{"formula": "InLiGe2Se4", "sg": "C2/m, #12", "xc": "derived from perturbation theory for the dielectric response (r²SCAN)", "greatest of the three principal refractive indices": 3.91, "average In BEC [e]": 5.00}
{"formula": "tetragonal ZnF2", "case": "at 3 GPa", "xc": "AM05", "average volume per atom [A^3/atom]": 11.4, "measured": "ZnF2 (P42/mnm) at ambient pressure: volume = 11.56 Å³/atom (diffraction)"}
{"formula": "B2NP", "sg": "I-42d, #122", "case": "+1% biaxial strain in the (110) plane", "xc": "GLLB-SC", "remark": "doubtful", "conduction-band effective mass [m0]": 0.36}
{"formula": "TaSTe", "sg": "R3m, #160", "case": "isolated sheet, 5 layers", "xc": "DFT-LDA", "cleavage energy [J/m2]": 0.28}
{"formula": "H2P2ZrO6", "sg": "P-3m1, #164", "case": "isolated sheet, 1 layer", "xc": "PET-MAD-S 1.6+D3(BJ) (machine-learned potential)", "cleavage energy [J/m2]": 0.32}
{"formula": "ordered Ga0.5Al0.5As", "sg": "P-4m2, #115", "xc": "r²SCAN, of the electrons alone, at long wavelengths", "linear birefringence": 0.014, "index of refraction (n)": 3.103}
{"formula": "YGaN2", "sg": "P3m1", "xc": "DFT (PBEsol)", "remark": "doubtful", "hole conductivity effective mass (directional harmonic mean) [m0]": 1.618}
{"formula": "L12 Ag3Mg", "case": "-0.8% biaxial strain in the (001) plane", "xc": "WC", "average volume per atom [A^3/atom]": 17.2, "measured": "unstrained Ag3Mg (Pm-3m): volume = 17.34 Å³/atom (diffraction)"}
{"formula": "Al2Ni3Ti3", "sg": "Pm, #6", "case": "Cu atom occupying a Ni lattice site (site 2 of 3), 16.7% Cu", "xc": "DFT (PBEsol)", "density of states within about 0.4 eV of the Fermi energy [states/eV per atom]": 0.927}
{"formula": "LiGaAl", "sg": "P63/mmc", "xc": "DFT (PBE)", "remark": "doubtful: it includes the strain energy of another functional's geometry", "ΔHf [eV/atom]": -0.16}
{"formula": "bct In", "xc": "DFT (r2SCAN)", "basal-plane ρλ [10⁻¹⁶ Ω m²]": 6.623, "ρ0 × λ (∥ c) [10⁻¹⁶ Ω m²]": 7.680}
{"formula": "Cr5Sr4O9", "sg": "Cmmm, #65", "xc": "DFT (r2SCAN)", "net spin moment [Bohr magnetons per atom]": 0.00}
{"formula": "AlBAs2", "sg": "P-4m2", "case": "+2% biaxial strain in the (001) plane", "xc": "DFT (PBEsol)", "elastic stiffness coefficient c13 [GPa]": 57.87, "elastic stiffness coefficient c33 [GPa]": 167.6, "elastic stiffness coefficient c44 [GPa]": 72.28, "strain energy [meV atom⁻¹]": 7.273, "average in-plane stress (σxx + σyy)/2 (tensile > 0) [GPa]": 3.187, "Hill-averaged Poisson ratio": 0.216}
{"formula": "ordered Al0.5In0.5P", "sg": "P-4m2, #115", "xc": "DFT (PBEsol)", "transverse elastic wave velocity in the polycrystal [km/s]": 3.205, "Debye temperature from elastic constants [K]": 375.6}
{"formula": "c-BN", "case": "+3% uniaxial strain along [110]", "xc": "GFN1-xTB (tight binding)", "average volume per atom [A^3/atom]": 6.0, "measured": "unstrained BN (F-43m): volume = 5.91 Å³/atom (diffraction)"}
{"formula": "LiPF6", "sg": "R-3, #148", "xc": "the Bethe-Salpeter equation (on r²SCAN's bands)", "BSE binding energy of the lowest singlet exciton [eV]": 3.053, "energy of the first bright exciton relative to the lowest singlet exciton [meV]": 904, "E(first non-dark singlet) − E(S1) [meV]": 904, "total oscillator strength density of the lowest-lying bright exciton [per nm³]": 0.25, "polarization-maximized oscillator strength of the lowest bright excitonic transition [per nm³]": 0.4, "E(S1) − E(T1) [meV]": 515.2}
{"formula": "Cd(pyrazine)(triazine)NbOF5", "xc": "PBE-D4", "pore limiting diameter (PLD) [Å]": 4.18, "E_bind(CO2) [kJ/mol]": 42.1, "E_bind(C2H2) [kJ/mol]": 41.4, "magnitude of the Xe adsorption energy [kJ/mol]": 36.3}
{"formula": "half-Heusler NiScSb", "case": "at 7.5 GPa", "xc": "LDA (VWN)", "conduction-band effective mass [m0]": 0.79}
{"formula": "CsMn4Sb3", "sg": "P4/mmm", "xc": "r²SCAN+rVV10", "maximum on-site magnetic moment [Bohr magnetons]": 4.17, "saturation magnetic polarisation Js [T]": 0.00, "E(lowest non-FM order) − E(FM) [meV per magnetic atom]": -292}
{"formula": "SrCd4", "sg": "I4/mmm", "xc": "MACE-MPA-0 (machine-learned potential)", "lowest ω_opt(Γ) (< 0 if imaginary) [cm⁻¹]": 47.90}
{"formula": "Al3Ga2Ge3Te4", "sg": "Pmn2_1, #31", "xc": "r²SCAN+rVV10", "DOS at the Fermi level [per eV per atom]": 0.23}
{"formula": "ordered Mg0.5Zn0.5O", "sg": "P-6m2, #187", "case": "+2% uniaxial strain along [1-100]", "xc": "DFT (PBE)", "lowest ω_opt(Γ) (< 0 if imaginary) [cm⁻¹]": 191.1}
{"formula": "Be4ZnS5", "sg": "P2_1, #4", "xc": "strained cells' stresses (r²SCAN)", "AMSET input longitudinal modulus [GPa]": 173}
{"formula": "InAg2Mg", "sg": "Fm-3m, #225", "xc": "PET-OMAD-S (machine-learned potential)", "remark": "without LO-TO splitting", "highest phonon wavenumber at q = 0 (without LO–TO splitting) [cm⁻¹]": 203}